Q: What does r2SCAN with HSE06 band edges give for Zn on Ga's site in AgZn2GaSe4 (I-42m) (in the growth that favours it most) (remark: further charges may be stable)?
A: The defect formation energy E^f for a mid-gap Fermi level is 0.23 eV.

Q: What does r2SCAN give for SrRuO3 (R-3c)?
A: The incompressibility is 190 GPa.
When SrRuO3 (orthorhombic perovskite, Pnma) is measured, the bulk modulus is 192 GPa (powder, 300 K, high-pressure XRD equation of state).

Task: estimate the PBEsol result for vacancy-ordered double perovskite rubidium hexachlorohafnate (Fm$\bar{3}$m).
Answer: E$_{form}$ -2.0 eV per atom

Q: What does r2SCAN give for monoclinic CdZnS$_{2}$ (Cm)?
A: The specific heat capacity at constant volume c$_{V}$ (T = 298 K) is 0.378 J/g·K.

Q: What does r2SCAN+rVV10 give for tetragonal NaAg$_{5}$Br$_{8}$ (I$\bar{4}$)?
A: The intraband plasma frequency is 1.68 eV, the root-mean-square Fermi velocity is 1.94 ×10⁵ m/s, the bulk resistivity × electron mean free path is 36.3 ×10⁻¹⁶ Ω m², the smallest principal plasma frequency is 1.18 eV, the largest intraband plasma frequency is 1.88 eV and the best-axis ρλ is 28.5 ×10⁻¹⁶ Ω m².

Task: estimate the HSE06+SOC result for n-type carriers in tetragonal Sr$_{2}$PtTiO$_{6}$ (I4/m).
Answer: Seebeck coefficient at 900 K and a carrier concentration of 1e+18 cm⁻³ -695 μV K⁻¹, Seebeck coefficient at 900 K and a carrier concentration of 1e+19 cm⁻³ -497 μV K⁻¹, Seebeck coefficient at 900 K and a carrier concentration of 1e+20 cm⁻³ -303 μV K⁻¹ and Seebeck coefficient at 900 K and a carrier concentration of 1e+21 cm⁻³ -129 μV K⁻¹

Task: estimate the r2SCAN result for trigonal Ti$_{3}$FeCo$_{2}$ (P$\bar{3}$m1).
Answer: Ti 3d orbital occupancy per atom 2.9, DOS-weighted average of E − E$_{F}$ over occupied Ti 3d states -2.31 eV, Fe 3d orbital occupancy per atom 6.9, DOS-weighted average of E − E$_{F}$ over occupied Fe 3d states -1.98 eV, Co 3d orbital occupancy per atom 7.8 and DOS-weighted average of E − E$_{F}$ over occupied Co 3d states -2.60 eV

Task: estimate the HSE06 result for chlorine replacing carbon complexed with boron replacing carbon (Cl$_{\mathrm{C}}$–B$_{\mathrm{C}}$) in 4H-carborundum (P6$_{3}$mc).
Answer: binding energy (Fermi energy at the valence band edge, energy released on pairing) 0.77 eV, binding energy (Fermi energy at mid-gap, energy released on pairing) 1.46 eV, binding energy (Fermi energy at the conduction band edge, energy released on pairing) 0.13 eV and binding energy (neutral defects, energy released on pairing) 2.73 eV

Task: estimate the r2SCAN+DMFT at 600 K with a fixed double counting result for triclinic Li$_{2}$Mn$_{2}$GaTe$_{5}$ (P1) (double counting: fixed, kelvin: 600).
Answer: magnetic-ion share of the DMFT DOS at the gap edge where that share is smaller (0 if gapless or if a wide band sets the gap) 0.00 %

Task: estimate the r2SCAN+SOC result for orthorhombic Ba$_{2}$MgBiSb (Cmc2$_{1}$) (remark: The undoped crystal's own electrons and holes change the coefficient by 10 μV/K or more up to 10¹⁸ per cm³ at 900 K, and the second set's often at heavier doping and lower temperature too. Those values hang on the gap, and on giving electrons and holes the same relaxation time. r2SCAN usually makes a gap too narrow. HSE06 gives these bands a gap of 0.82 eV).
Answer: Seebeck coefficient along a at zero doping and T = 600 K -239 μV K⁻¹, Seebeck coefficient along a at zero doping and T = 900 K -210 μV K⁻¹, thermoelectric power of the undoped crystal parallel to the b axis at 600 K 272 μV K⁻¹, thermoelectric power of the undoped crystal parallel to the b axis at 900 K 220 μV K⁻¹, Seebeck coefficient S$_{c}$ of the undoped material at 600 K -108 μV K⁻¹ and Seebeck coefficient S$_{c}$ of the undoped material at 900 K -75 μV K⁻¹

Task: estimate the r2SCAN with HSE06 band edges result for aluminum antimonide (001) with a copper overlayer (remark: this method failed a lab check: a barrier's change between two contacts on one III–V crystal; this method failed a lab check: a barrier's change between two nitrides or other such compounds on Si or Ge).
Answer: n-type Schottky barrier 0.92 eV and p-type Schottky barrier 0.65 eV
In the lab, Cu on AlSb shows a Schottky barrier for holes of 0.44 eV (p-type).

Q: What does HSE06+SOC give for rhombohedral Zr$_{3}$TiS$_{8}$ (R$\bar{3}$m)?
A: The a-axis electrical conductivity per relaxation time σ/τ of the undoped material at 900 K is 0.0049 ×10¹⁸ per Ω m s and the intrinsic σ/τ along c at 900 K is 0.0042 ×10¹⁸ per Ω m s.

Task: estimate the revPBE+D3 result for zircon-type neodymium orthovanadate.
Answer: E$_{form}$ -2.9 eV per atom

Task: estimate the AM05 result for Pd4InGa5 (Cm) (+6.75% shear strain between [010] and [100]).
Answer: electronic density of states near the Fermi level (within about 0.2 eV) 0.291 states/eV per atom

Task: estimate the r2SCAN result for PdIn2Br4Cl2 (I4/mmm) (-1.5% uniaxial strain along [001]).
Answer: strain energy per atom 0.353 meV per atom and tension-positive uniaxial stress -0.218 GPa

Task: estimate the PBEsol+DMFT result for a neutral silicon interstitial (Si$_{\mathrm{i}}$) in tetragonal Zr$_{2}$Pt$_{3}$PdSi$_{4}$ (P$\bar{4}$m2) (simulation box of 40 atoms).
Answer: maximum long-time d-shell magnetic moment in the paramagnetic phase 0.031 μ_B and largest instantaneous d-electron local moment 0.773 μ_B

Task: estimate the r2SCAN result for tetragonal Pr$_{6}$Fe$_{13}$Zn (I4/mcm).
Answer: N(E$_{F}$) 0.89 per eV per atom

Task: estimate the r2SCAN result for hexagonal MnRhGe (P$\bar{6}$2m).
Answer: reflectivity for light of wavelength 450 nm 50 %, reflectivity for light of wavelength 550 nm 47 %, reflectivity for light of wavelength 633 nm 47 % and reflectivity for light of wavelength 650 nm 48 %

Task: estimate the B1WC result for monoclinic Mg$_{2}$SnO$_{3}$ (P2/m) (remark: doubtful).
Answer: computed E$_{g}$ 0.5 eV

Task: estimate the HSE06 result for a tetragonal Sc$_{2}$PdCu$_{2}$(101) slab (P4/mbm) (d$_{slab}$ = 12.3 Å) (remark: doubtful: it includes the strain energy of another functional's geometry).
Answer: surface energy 1.3 J/m²

Q: What does r2SCAN give for the (101) surface of Cr2RhO6 (P42/mnm)?
A: The work function φ is 6.6 eV.

Task: estimate the r2SCAN result for monoclinic Fe$_{3}$CoP$_{4}$ (Pm).
Answer: volume magnetization μ$_{0M}$ 0.078 T and degree of spin polarisation at the Fermi energy 12 %

Q: What does HSE06 give for monoclinic MgSnSbAs (Cc)?
A: The density ρ is 4.567 g/cm3, the mean nearest-neighbour distance is 2.669 Å, the lattice constant a is 8.947 Å, the lattice parameter b is 8.946 Å, the c is 7.571 Å and the angle β between the conventional lattice vectors a and c is 125.4 degrees.

Q: What does r2SCAN give for tetragonal SrNi$_{2}$P$_{2}$ (I4/mmm)?
A: The d$_{NN}$(Ni–P) is 2.23 Å and the d$_{NN}$(Sr–P) is 3.22 Å.

Task: estimate the r2SCAN result for a L12 trinickel silicide(311) slab (d$_{slab}$ = 4.2 Å).
Answer: work function φ 4.9 eV

Q: What does r2SCAN give for NbCd3 (Pm-3m)?
A: The frequency of the lowest Γ-point optical mode (negative values denote imaginary frequencies) is 106.3 cm⁻¹.

Task: estimate the r2SCAN result for an orthorhombic K$_{3}$Sr$_{2}$Ca$_{2}$Bi$_{3}$F$_{20}$(010) slab (Cmm2).
Answer: surface energy 0.2 J/m²

Q: What does r2SCAN+rVV10 give for rhombohedral Cs$_{3}$K$_{2}$CuP$_{2}$ (R$\bar{3}$m)?
A: The V$_{zz}$(K) is 0.31 ×10²¹ V/m², the EFG asymmetry parameter η at the K site is 0.00, the K quadrupolar coupling magnitude is 0.445 MHz, the frequency of the uppermost K NQR line is 0.222 MHz, the V$_{zz}$(Cu) is -11.5 ×10²¹ V/m² and the EFG asymmetry parameter η at the Cu site is 0.00.

Task: estimate the r2SCAN result for tetragonal Ca$_{2}$Pt$_{4}$ZnSn$_{3}$ (P$\bar{4}$m2).
Answer: ⟨q$_{Bader}$⟩(Ca) 1.47 e, ⟨q$_{Bader}$⟩(Pt) -1.23 e, ⟨q$_{Bader}$⟩(Zn) 0.39 e and ⟨q$_{Bader}$⟩(Sn) 0.53 e

Task: estimate the r2SCAN result for monoclinic NaAgCO$_{3}$ (C2/c).
Answer: Ag 4d orbital occupancy per atom 9.7, centroid of the occupied Ag 4d PDOS (E$_{VBM}$ = 0) -3.37 eV, C 2p orbital occupancy per atom 1.4, centroid of the occupied C 2p PDOS (E$_{VBM}$ = 0) -6.72 eV, O 2p orbital occupancy per atom 4.8 and centroid of the occupied O 2p PDOS (E$_{VBM}$ = 0) -3.93 eV

Q: What does r2SCANh give for rhombohedral scandium trichloride (R$\bar{3}$)?
A: The lattice constant a is 6.412 Å and the c is 18.357 Å.
Experimentally, it has a = 6.38, c = 17.79 Å (hexagonal).

Q: What does r2SCAN+D4 give for anti-CdI2-type disilver monofluoride?
A: The incompressibility is 102 GPa.